Computed values

1. Dy₂MgGe₂(110) surface (space group P4/mbm, no. 127), half a plane of Mg termination above Dy: DFT-r2SCAN electron work function 3.4 eV
2. PrCuSb2 (space group P4/nmm), (001) surface, ending in half a plane of Sb over Pr: DFT-r2SCAN electron work function 4.9 eV
3. CaMn₂Ge₂(001) surface (space group I4/mmm, no. 139): DFT-r2SCAN electron work function 2.6 eV
4. half-Heusler ZrCoBi(111) surface, Bi termination above Co: DFT-r2SCAN electron work function 4.5 eV
5. Ti₂Cu(105) surface (space group I4/mmm, no. 139): DFT-r2SCAN electron work function 4.0 eV
6. A15 Mo₃Pt(100) surface, Mo₂Pt termination above Mo: DFT-r2SCAN electron work function 4.9 eV
7. CaAl₂Ge₂(101̄1) surface (space group P3̄m1, no. 164), Al termination above Ge: DFT-r2SCAN electron work function 3.6 eV
8. θ-Ni2Si (space group P63/mmc), (10-10) surface, ending in half a plane of Ni over NiSi: DFT-r2SCAN electron work function 5.0 eV; vs lab value: Ni2Si (Pnma): work function 4.9 eV
9. HfTa₂C₃(010) surface (space group Immm, no. 71): DFT-r2SCAN electron work function 3.3 eV
10. Cu₂ZnGeTeS₃(201̄) surface (space group Cm, no. 8), Zn termination above 2 S: DFT-r2SCAN electron work function 5.6 eV
11. ScMnGe(101) surface (space group Pnma, no. 62): DFT-r2SCAN electron work function 3.5 eV
12. Ca4ScZn5 (space group P4/mmm), (001) surface, ending in Zn over Ca, Zn, Ca and Zn: DFT-r2SCAN electron work function 3.9 eV
13. LaCo₄B(0001) surface (space group P6/mmm, no. 191), LaCo₂ termination above 3 Co: DFT-r2SCAN electron work function 3.1 eV
14. Hf₃CuSi₃(101̄) surface (space group C2/m, no. 12): DFT-r2SCAN electron work function 3.7 eV
15. Ga8Ge (space group Fmmm), (010) surface: DFT-r2SCAN electron work function 4.0 eV
16. LaCo₂Ge₂(105) surface (space group I4/mmm, no. 139): DFT-r2SCAN electron work function 3.4 eV
17. Na2Ta5N8 (space group P2/c), (32-1) surface: DFT-r2SCAN electron work function 2.8 eV
18. YIrSi₃(100) surface (space group I4mm, no. 107), YIrSi₃ termination above YIrSi₃: DFT-r2SCAN electron work function 4.3 eV
19. ZrFeSb(101̄0) surface (space group P6₃mc, no. 186), d_slab = 11.2 Å: DFT-r2SCAN electron work function 4.2 eV
20. Nd₃S₄(100) surface (space group I4̄3d, no. 220), half a plane of S termination above Nd: DFT-r2SCAN electron work function 2.9 eV
21. CrRh₂Te₄(001) surface (space group C2/m, no. 12), d_slab = 17.8 Å: DFT-PBEsol electron work function 4.8 eV
22. Al (space group Fm-3m), (110) surface: DFT-r2SCAN electron work function 4.0 eV; vs lab value: work function 4.3 eV (fcc, (110) face, ultraviolet photoemission)
23. SrPtAl₂(001) surface (space group Cmcm, no. 63), Al termination above SrPt: DFT-r2SCAN electron work function 3.8 eV
24. HfNiIrAl(111) surface (space group F4̄3m, no. 216), Ni termination above Al: DFT-r2SCAN electron work function 4.3 eV
25. Y3Ru4Ge13 (space group Pm-3n), (110) surface, ending in Y over 2 Ge: DFT-r2SCAN electron work function 3.6 eV
26. Ni₄CuSe₈(001) surface (space group F4̄3m, no. 216), d_slab = 14.8 Å: DFT-HSE06 (remark: doubtful) electron work function 5.5 eV
27. Tl₂Fe₃S₄(110) surface (space group Ibam, no. 72), Fe termination above 2 S, Tl and Fe: DFT-r2SCAN electron work function 4.7 eV
28. Fe₃GaGe₂(0001) surface (space group P6/mmm, no. 191), Fe₃Ga termination above 2 Ge: DFT-r2SCAN electron work function 5.2 eV
29. Y₂Ni₁₂As₇(112̄0) surface (space group P6̄, no. 174), Y (out of Y₂As) termination above As: DFT-r2SCAN electron work function 3.7 eV
30. Heusler Ni2ZrGa (space group Fm-3m), (111) surface, ending in half a plane of Ni over Zr: DFT-r2SCAN electron work function 3.6 eV
31. Nb₇B₆C₃(021) surface (space group Cmmm, no. 65), Nb termination above B: DFT-r2SCAN electron work function 4.3 eV
32. Ta₂IrSi(120) surface (space group P4₂/n, no. 86): DFT-r2SCAN electron work function 4.5 eV